First-principles data

formula & space group & method & result & experimental value \\
\hline
ordered GaP0.5As0.25Sb0.25 & P-42m, #111 & DFT (PBEsol) & lowest optical phonon at the zone centre (negative if imaginary) 69.95 cm⁻¹; mean linear thermal expansion coefficient at 300 K 5.524 10⁻⁶/K; mean Grüneisen parameter at 300 K 0.697; heat capacity at constant pressure at 300 K 45.78 J/(mol K); entropy at 298.15 K 62.92 J/(mol K) & - \\
ordered Mg0.5Hg0.5SiP2 & I-4, #82 & DFT (r2SCAN) & lowest optical phonon at the zone centre (negative if imaginary) 70.65 cm⁻¹; mean linear thermal expansion coefficient at 300 K 4.799 10⁻⁶/K; mean Grüneisen parameter at 300 K 0.716; heat capacity at constant pressure at 300 K 84.24 J/(mol K); entropy at 298.15 K 100.08 J/(mol K) & - \\
InAl5As6 & C222, #21 & DFT (r2SCAN) & lowest optical phonon at the zone centre (negative if imaginary) 73.16 cm⁻¹; mean linear thermal expansion coefficient at 300 K 4.578 10⁻⁶/K; mean Grüneisen parameter at 300 K 0.644; heat capacity at constant pressure at 300 K 268.0 J/(mol K); entropy at 298.15 K 339.6 J/(mol K) & - \\
W2IrRu & Cmmm, #65 & DFT (PBEsol) & lowest optical phonon at the zone centre (negative if imaginary) 81.18 cm⁻¹; mean linear thermal expansion coefficient at 300 K 6.234 10⁻⁶/K; mean Grüneisen parameter at 300 K 2.368; heat capacity at constant pressure at 300 K 98.84 J/(mol K); entropy at 298.15 K 141.92 J/(mol K) & - \\
RuPtP & F-43m, #216 & DFT-LDA & lowest optical phonon at the zone centre (negative if imaginary) 218.0 cm⁻¹; mean linear thermal expansion coefficient at 300 K 7.134 10⁻⁶/K; mean Grüneisen parameter at 300 K 2.208; heat capacity at constant pressure at 300 K 68.94 J/(mol K); entropy at 298.15 K 84.99 J/(mol K) & - \\
Ti2TaSb & P4/mmm, #123 & DFT (PBEsol) & lowest optical phonon at the zone centre (negative if imaginary) 125.5 cm⁻¹; mean linear thermal expansion coefficient at 300 K 8.397 10⁻⁶/K; thermal expansion coefficient across the c axis at 300 K 8.339 10⁻⁶/K; thermal expansion coefficient along the c axis at 300 K 8.513 10⁻⁶/K; mean Grüneisen parameter at 300 K 1.657; heat capacity at constant pressure at 300 K 96.52 J/(mol K) & - \\
ordered Al0.4In0.6N & Imm2, #44 & DFT (PBEsol) & lowest optical phonon at the zone centre (negative if imaginary) 86.41 cm⁻¹; mean linear thermal expansion coefficient at 300 K 3.452 10⁻⁶/K; mean Grüneisen parameter at 300 K 0.732; heat capacity at constant pressure at 300 K 36.12 J/(mol K); entropy at 298.15 K 36.08 J/(mol K) & - \\
ScAlO3 & R3c, #161 & DFT (PBEsol) & lowest optical phonon at the zone centre (negative if imaginary) 237.2 cm⁻¹; mean electronic relative permittivity 4.242; mean linear thermal expansion coefficient at 300 K 5.603 10⁻⁶/K; mean Grüneisen parameter at 300 K 1.014; heat capacity at constant pressure at 300 K 89.15 J/(mol K); entropy at 298.15 K 68.75 J/(mol K) & ScAlO3 (Pnma): linear thermal expansion coefficient 9 10⁻⁶/K (283 to 1373 K, high-temperature X-ray powder diffraction) \\
RbCl & R3m, #160 & DFT (r2SCAN) & lowest optical phonon at the zone centre (negative if imaginary) 62.28 cm⁻¹; mean linear thermal expansion coefficient at 300 K 34.29 10⁻⁶/K; thermal expansion coefficient across the c axis at 300 K 34.44 10⁻⁶/K; thermal expansion coefficient along the c axis at 300 K 33.99 10⁻⁶/K; mean Grüneisen parameter at 300 K 1.502; heat capacity at constant pressure at 300 K 51.22 J/(mol K) & RbCl (Fm-3m): linear thermal expansion coefficient 40.2 10⁻⁶/K (295 K, compiled room-temperature measurements), linear thermal expansion coefficient 36 10⁻⁶/K (293 K), heat capacity 12.3 cal/(mol K) (298 K); RbCl (NaCl structure, Fm-3m): Grüneisen parameter 1.57 (298 K, thermodynamic); RbCl (NaCl type, Fm-3m): linear thermal expansion coefficient 36 10⁻⁶/K \\
ordered SrSe0.5Te0.5 & R-3m, #166 & DFT (r2SCAN) & lowest optical phonon at the zone centre (negative if imaginary) 96.00 cm⁻¹; mean linear thermal expansion coefficient at 300 K 14.51 10⁻⁶/K; thermal expansion coefficient across the c axis at 300 K 15.00 10⁻⁶/K; thermal expansion coefficient along the c axis at 300 K 13.53 10⁻⁶/K; mean Grüneisen parameter at 300 K 1.450; heat capacity at constant pressure at 300 K 49.68 J/(mol K) & - \\
SnGeSi2O8 & C2/m & DFT (PBEsol) & lowest optical phonon at the zone centre (negative if imaginary) 149.9 cm⁻¹; mean electronic relative permittivity 3.984; mean linear thermal expansion coefficient at 300 K 4.696 10⁻⁶/K; mean Grüneisen parameter at 300 K 1.178; heat capacity at constant pressure at 300 K 198.1 J/(mol K); entropy at 298.15 K 150.1 J/(mol K) & - \\
RbSrMg4 & F-43m & DFT (PBEsol) & lowest optical phonon at the zone centre (negative if imaginary) 91.09 cm⁻¹; mean linear thermal expansion coefficient at 300 K 27.05 10⁻⁶/K; mean Grüneisen parameter at 300 K 1.368; heat capacity at constant pressure at 300 K 153.54 J/(mol K); entropy at 298.15 K 251.88 J/(mol K) & - \\
MgAgP & P4/nmm, #129 & DFT (r2SCAN) & lowest optical phonon at the zone centre (negative if imaginary) 50.72 cm⁻¹; mean linear thermal expansion coefficient at 300 K 23.16 10⁻⁶/K; thermal expansion coefficient across the c axis at 300 K 31.92 10⁻⁶/K; thermal expansion coefficient along the c axis at 300 K 5.639 10⁻⁶/K; mean Grüneisen parameter at 300 K 2.706; heat capacity at constant pressure at 300 K 74.40 J/(mol K) & - \\
Ti6InBi & Pm-3, #200 & DFT (r2SCAN) & lowest optical phonon at the zone centre (negative if imaginary) 79.71 cm⁻¹; mean linear thermal expansion coefficient at 300 K 10.19 10⁻⁶/K; mean Grüneisen parameter at 300 K 1.582; heat capacity at constant pressure at 300 K 199.28 J/(mol K); entropy at 298.15 K 270.16 J/(mol K) & - \\
ZrPdSn & F-43m, #216 & PET-OMAD-S (machine-learned potential) & lowest optical phonon at the zone centre (negative if imaginary) 172.5 cm⁻¹; mean linear thermal expansion coefficient at 300 K 9.150 10⁻⁶/K; mean Grüneisen parameter at 300 K 1.785; heat capacity at constant pressure at 300 K 72.51 J/(mol K); entropy at 298.15 K 105.93 J/(mol K) & - \\
Mg2YAg & F-43m, #216 & PET-OMAD-S (machine-learned potential) & lowest optical phonon at the zone centre (negative if imaginary) 102.9 cm⁻¹; mean linear thermal expansion coefficient at 300 K 20.35 10⁻⁶/K; mean Grüneisen parameter at 300 K 1.746; heat capacity at constant pressure at 300 K 97.80 J/(mol K); entropy at 298.15 K 150.64 J/(mol K) & - \\